compound; symmetry; case; experiment; method; remark; magnetic moment per atom [μ_B/atom]
Hg2MgMn2Te5; Imm2, no. 44; -; -; PBEsol+SOC; not the ground state; 1.00
hexagonal diiron phosphide; -; -; net moment = 0.98 μB/atom (by magnetisation measurements, on a single crystal); optB86b-vdW; -; 0.97
CrO2 (chromium dioxide); C2/m, no. 12; -; CrO2 (rutile, P42/mnm): saturation moment per atom = 0.69 μB; r²SCAN+U; -; 0.67
CoMn2NZn; P4/mmm, no. 123; -; -; r2SCAN meta-GGA; -; 1.61
Cs3Gd(PO4)2; P21; -; -; r2SCAN meta-GGA; -; 0.50
Ba2FMnO3; P4/nmm, no. 129; -; -; r²SCAN+U; -; 0.57
CaIr8Lu3Sc4; Pm-3m, no. 221; -; -; r2SCAN meta-GGA; -; 0.00
Co6MoTi; Pmm2, no. 25; -; -; optPBE-vdW; -; 0.61
Cd2Ga2S5; C2, no. 5; -; -; r2SCAN meta-GGA; -; 0.00
Bi2Pb2Se3Te2; P-3m1, no. 164; -; -; r²SCAN+rVV10; -; 0.00
MgVCoRu; F-43m; -; -; r2SCAN meta-GGA; -; 0.00
V5WCr6; Cmmm; -; -; r2SCAN meta-GGA; -; 0.28
Sn4Te10V; P-3m1, no. 164; [11-20] axis strained uniaxially by -1%; -; HSE06+D3(BJ); -; 0.12
CoMnRuTa; F-43m, no. 216; -; -; r2SCAN meta-GGA; -; 1.25
Ca3CuSi2; Pnma, no. 62; -; -; r²SCAN+rVV10; -; 0.00
Y2FeNi; Amm2; -; -; r2SCAN meta-GGA; -; 0.00